Calculated properties

Formula & Symmetry & System & Functional & Remark & Result & expt. \\
\hline
monoclinic MgTaO & C2/m & - & r2SCAN & - & formation enthalpy -1.93 eV atom⁻¹ & - \\
KTaO(P2O7) & P21/c & - & r²SCAN, of the electrons alone, at long wavelengths & - & birefringence magnitude 0.058; RI 1.623 & - \\
orthorhombic Ba3SrSn2 & Ibam & at 300 K & r2SCAN & - & lattice thermal conductivity (κ_l) along [100] 0.65 W/m-K; κ_L along b 0.71 W/m-K; κ_L,c 0.74 W/m-K & - \\
brownmillerite-type Ca2Al2O5 & - & Cl_{O}, site 8c at 0.14 0.06 0.48, in the growth that favours it most & r²SCAN with HSE06 band edges & - & formation energy in the +1 charge state with the Fermi level at the valence band maximum -0.31 eV & - \\
tetragonal YRu4B4 & I4_1/acd & (101)-oriented surface, YB-terminated, with B beneath & r2SCAN & - & WF 3.94 eV & - \\
rhombohedral Mn4PuS8 & R-3m & - & HSE06 & - & calculated electronic band gap 0.00 eV & - \\
C54 TiSi2 & Fddd & - & LDA & - & lowest optical-branch frequency at the BZ center (negative for an imaginary mode) 186.9 1/cm & - \\
monoclinic NaGaSTe & Cc & on the lattice of AgGaSTe & MACE-MPA-0+D3(BJ) (machine-learned potential) & - & lowest optical-branch frequency at the BZ center (negative for an imaginary mode) 40.75 1/cm & - \\
Heusler Co2TiSn & - & - & revPBE & - & atomic volume 14.4 Å³/atom & volume = 14.02 Å³/atom (diffraction) \\
orthorhombic Ti4GaAl3 & Pmmm & - & r2SCAN & - & compression modulus 117 GPa & - \\
Pd on Ga2AsP(110) & - & - & r²SCAN with HSE06 band edges & this method failed a lab check: a barrier's change between two contacts on one III–V crystal; this method failed a lab check: a barrier's change between two nitrides or other such compounds on Si or Ge & Φ_Bn 1.26 eV; Φ_Bp 0.54 eV & - \\
tetragonal YNi2Sn2 & I4/mmm & - & r2SCAN & - & number of electrons in occupied 5p states per Sn atom 3.1; tin 5p band centre (filled states only, Fermi level at zero) -3.21 eV & - \\
Mg2TiVN4 & I-4m2 & - & PBEsol & - & ρ 4.57 g/cc; E_hull (compound itself excluded from the hull) 81 meV/atom; N(E_F) 0.41 per eV per atom & - \\
monoclinic C4H12N18O4Zn & P2_1/c & - & r²SCAN+rVV10 & - & effective mass of electrons 9.80 m0 & - \\
HgMn2Te2 & I4/mmm & - & r²SCAN+rVV10 & - & formation enthalpy -0.40 eV atom⁻¹ & - \\
Pd2AgSn2 & P-3m1 & - & HSE06 & - & lowest optical-branch frequency at the BZ center (negative for an imaginary mode) 73.95 1/cm & - \\
LiZrIrPb & F-43m & - & r²SCAN shifted to the HSE06 gap & - & long-wavelength index of refraction 3.97; high-frequency dielectric constant 15.8; refractive index at 589 nm 4.84; optical absorption edge at 1 μm⁻¹ (direct transitions only) 2.37 eV; calculated blueshift of the absorption onset from the bandgap 0.38 eV; optical absorption edge at 10 μm⁻¹ (direct transitions only) 2.54 eV & - \\
rhombohedral BaZn(CO3)2 & R-3 & (01-12)-oriented surface, O-terminated, with C, O, O and BaZn beneath, from the bulk band edges & r2SCAN & - & surface EA 2.87 eV & - \\
rhombohedral Cs3Pa3ZrTe8 & R-3m & - & r²SCAN+rVV10 & - & total magnetic moment per atom 0.00 μB per atom & - \\
trigonal In2Ga4P5As & P3m1 & Pb_{Ga} (site 2 of 4), 1 in 16 & PBEsol & doubtful: the moment doesn't fit the electron count, so bands are partly filled on this k-mesh & net spin magnetic moment per cell 0.556 Bohr magnetons; maximum local spin moment 0.068 Bohr magnetons & - \\
ferruccite (NaBF4) & - & - & r2SCAN & - & valence-band separation E_v1 − E_v2 0.00 eV & - \\
IrCo2PdGa4 & R-3m & - & MACE-MPA-0 (machine-learned potential) & - & lowest optical-branch frequency at the BZ center (negative for an imaginary mode) 59.02 1/cm & - \\
triclinic BiAlBr6 & P-1 & - & r²SCAN+rVV10 and r²SCAN & - & α_e 3.88; binding energy of the electron polaron 68 meV; average LO phonon energy 17 meV & - \\
MoAu3Zn2 & P4/mmm & on the lattice of MoRh3Zn2 & LDA (VWN) & - & electronic DOS in a window of about ±0.2 eV centered on the Fermi energy 0.412 states/eV per atom & - \\
Hf2Ge & I4/mcm & - & r2SCAN & - & a 6.606 Å; c 5.277 Å & a = 6.596, c = 5.291 Å (polycrystal, X-ray powder diffraction) \\
monoclinic Sr8V6O19 & C2 & - & r²SCAN+U & - & number of electrons in occupied 3d states per V atom 3.1; occupied V 3d band centre relative to the VBM -4.07 eV; number of electrons in occupied 2p states per O atom 5.1; occupied O 2p band centre relative to the VBM -4.43 eV & - \\
beta-AgVO3 & Cm & Ti_{V}, site 2a at 0.42 0 0.64, in equilibrium with the phases into which the crystal would decompose & r²SCAN with HSE06 band edges & - & formation energy in the +1 charge state with the Fermi level at the valence band maximum 1.52 eV; formation energy in the -1 charge state with the Fermi level at the valence band maximum 2.23 eV & - \\
orthorhombic Cu2GeS2Se & Imm2 & -0.5% biaxial strain in the (001) plane & r2SCAN & - & lowest optical-branch frequency at the BZ center (negative for an imaginary mode) 68.33 1/cm & - \\
cubic La6Mg23P & Fm-3m & - & r2SCAN & - & density of states at the Fermi level 0.73 per eV per atom & - \\
YGa2/3C-SiC(100) interface & - & - & r2SCAN & - & interfacial energy σ 1.38 J/m^2 & - \\
orthorhombic Cu2GeS3 & Imm2 & +1.2% uniaxial strain along [001] & r2SCAN & - & maximum first-shell Cu–neighbour separation r_max 2.303 Å; average lateral strain -0.448 % & - \\
hexagonal Pd2Ge & - & (11-21)-oriented surface & RPBE & - & ΔE_H (RPBE) -0.28 eV; E_ads of OH (RPBE) 0.31 eV; RPBE-calculated ΔE_ads(H) − ΔE_ads(OH) -0.59 eV & - \\